First-principles data

[r2SCAN] D022-scandium trialuminide: L* value = 77, a* = -4, b* value = -7, C*ab = 8
[r2SCAN] CrNi14Ti (P4/mmm, tetragonal): calculated band gap = 0.0 eV
[r2SCAN] Cr4GaSe8 (F-43m, cubic): d ln M/d ln V = 0.55, bulk modulus B = 56.5 GPa
[r2SCAN] La3NS3 (Pnma, orthorhombic): shear modulus = 29.0 GPa, elastic modulus (E) = 74.0 GPa, Poisson's ratio = 0.27, ρ = 5.14 g/cm³, bulk modulus B = 49.1 GPa, Ranganathan–Ostoja-Starzewski anisotropy index = 0.76
[r2SCAN] fresnoite (Ba2O8Si2Ti), (101) surface (remark: may be polar): E_surf = 1.2 J/m^2
[SOGGA] GeNbPt (P63mc, hexagonal): density of states within about 0.2 eV of the Fermi energy = 0.680 states/eV per atom
[r2SCAN] AlHfPt (P-62m, hexagonal): distance between the nearest platinum and aluminum atoms = 2.58 angstrom, distance between the nearest hafnium and platinum atoms = 2.80 angstrom
[SevenNet-l3i5 (machine-learned potential)] Al2GeS (I-42d), -0.5% biaxial strain in the (110) plane: E_strained − E_unstrained = 0.329 meV/atom, mean in-plane stress σ∥ (positive = tensile) = -0.464 GPa
[r2SCAN] CaCeO2Te (I4mm): E above hull = 24 meV/atom, E_coh = 5.78 eV per atom, ρ = 5.66 g/cm³, formation enthalpy with spin-orbit coupling = -2.979 eV per atom
[HISS] gallium nitride, +2.25% shear strain between [11-20] and [1-100]: calculated band gap = 4.0 eV; vs measured: unstrained GaN (wurtzite, P63mc): band gap 3.4 eV (optical)
[r2SCAN] As2NiZr2 (P63/mmc, hexagonal): volume-specific absorption cross-section σ_abs/V of a small sphere in H₂O (400–700 nm) = 15 μm²/μm³, volume-specific absorption cross-section σ_abs/V of a small sphere in H₂O (700–1350 nm) = 4.6 μm²/μm³
[r2SCAN] GeS2TeY4 (P2/m, monoclinic): principal EFG component Vzz at the Ge site = -0.77 ×10²¹ V/m², η of the EFG at Ge = 0.13, abs(CQ) for Ge = 3.65 MHz, highest-frequency Ge NQR line = 0.607 MHz, principal EFG component Vzz at the Te site = 4.48 ×10²¹ V/m², η of the EFG at Te = 0.35
[r2SCAN] Co2Mo3N (P4132, cubic): DOS(EF) = 0.73 per eV per atom
[r²SCAN with HSE06 band edges] dicalcium aluminate (Ima2, orthorhombic), antisite aluminum on the calcium sublattice: unpaired-spin count for q = +1 = 0.00, unpaired-spin count for q = 0 = 1, unpaired-spin count for q = -1 = 0.00
[PET-OMAD-S (machine-learned potential)] AuCuIn2Te4 (I-4, tetragonal): elastic constant C44 = 23.05 GPa, ν_VRH = 0.354, longitudinal wave speed cL in a polycrystal = 3.229 km/s, aggregate shear-wave velocity VS = 1.534 km/s, θD from elastic constants = 163.1 K
[SOGGA11] ordered CoAlSi0.5Ge0.5 (P4mm, tetragonal), 1 + 1 superlattice (remark: doubtful): density of states within about 0.4 eV of the Fermi energy = 0.530 states/eV per atom, highest spin moment of any atom = 0.342 μB
[r²SCAN+rVV10] FeMnS2 (P-4m2, tetragonal): E_exf per unit area = 20.8 meV/Å^2, energy of exfoliation = 83 meV/atom, monolayer E_vac − E_VBM = 5.06 eV, electron affinity of the monolayer = 4.66 eV, net magnetisation M of the isolated layer = 1 μB per formula unit
[r²SCAN+SOC] AgLa4Mg3 (P4/mmm, tetragonal): density of states within about 0.4 eV of the Fermi energy = 0.987 states/eV per atom
[r²SCAN+rVV10] LaHfSbO5 (C2/m): mean atomic volume = 14 A^3/atom
[r2SCAN] CaSiN2 (I-42d): single-crystal elastic constant C11 = 358 GPa, single-crystal elastic constant C12 = 71.1 GPa, single-crystal elastic constant C13 = 115 GPa, single-crystal elastic constant C33 = 145 GPa, single-crystal elastic constant C44 = 119 GPa, single-crystal elastic constant C66 = 53.4 GPa
[r²SCAN + spin-orbit coupling] Fe2NbS3 (P21/m, monoclinic): orbital magnetic moment of niobium with spins along the b axis = -0.028 μB, mL(Nb) with the spin axis along [1 0 −0.37] = -0.020 μB
[r2SCAN] NbSc14Zr (Amm2, orthorhombic): net spin moment = 0.0 μB/atom
[PBEsol] AlNTi2 (R3m, rhombohedral): ρph(300 K) in the ab plane = 14.62 μΩ-cm, phonon-limited resistivity along the c axis at 300 K = 33.55 μΩ-cm, λ = 0.258, mean free path of electrons at 300 K = 8.356 nm; vs measured: AlNTi2 (MAX phase, P63/mmc): resistivity 35.002 μΩ cm (polycrystal, conductivity of a pellet); AlNTi2 (P63/mmc): resistivity 39 μΩ cm (295 K)
[r2SCAN] Ca3SnS4 (P4/mmm): number of 5s electrons per tin atom in filled states = 1.9, centroid of the occupied Sn 5s PDOS (E_VBM = 0) = -6.16 eV, number of 5p electrons per tin atom in filled states = 1.7, number of 3p electrons per sulfur atom in filled states = 5.2, centroid of the occupied S 3p PDOS (E_VBM = 0) = -3.61 eV
[r²SCAN+rVV10] monoclinic ZrSe3(001) on tetragonal Cu2WS4(001): work of separation W_sep = 0.257 J/m^2, shortest distance across the interface = 3.51 angstrom, interfacial dipole shift = -0.0559 eV
[r2SCAN] rock-salt terbium monosulfide, at 600 K: cubic force at classical thermal amplitudes (% of harmonic) = 24, Γ_4ph as a percentage of Γ_total for heat-carrying phonons = 48, percentage contribution of tunneling to thermal conductivity = 1
[r²SCAN with HSE06 band edges] Cu2O4Sr (I41/a, tetragonal), interstitial strontium (remark: further charges may be stable): ZPL position for electron capture by a center of charge +2 = 1.63 eV, Franck–Condon relaxation energy on electron trapping by the +2 charge state = 0.95 eV, Eem (radiative e⁻ capture, initial charge +2) = 0.68 eV, free-to-bound emission linewidth at 300 K (electron capture in charge state +2) = 0.53 eV
[r²SCAN+rVV10] PdPt2Se6 (P-31m, trigonal): calculated E_gap with SO coupling = 0.00 eV
[r2SCAN] Ruddlesden-Popper Ba2O4Zr (I4/mmm, tetragonal): lightest principal electron mass = 0.38 m_0, energy separation to the next conduction band at the CBM = 0.72 eV, smallest vertical gap to the next band up among states near the conduction band edge = 0.25 eV, energy of the lowest opposite-spin conduction state above the conduction band minimum = 0.00 eV, hole effective mass in the lightest direction = 0.99 m_0, highest hole effective mass in any crystal direction = 3.92 m_0
[r²SCAN with HSE06 band edges] hexagonal tungsten disilicide (P6222, hexagonal), boron-for-silicon substitution, in the growth that favours it most: energy of defect formation with the Fermi level at the gap centre = 1.01 eV
[r²SCAN+U] Na3Mo(PO4)2 (P-3m1): mean Mo spin magnetic moment including the spin polarization it induces = 3 μB
[PBEsol] wurtzite gallium arsenide, +1.8% shear strain between [0001] and [1-100]: calculated minimum direct energy gap = 0.371 eV; vs measured: unstrained GaAs (zincblende, F-43m): band gap 1.4 eV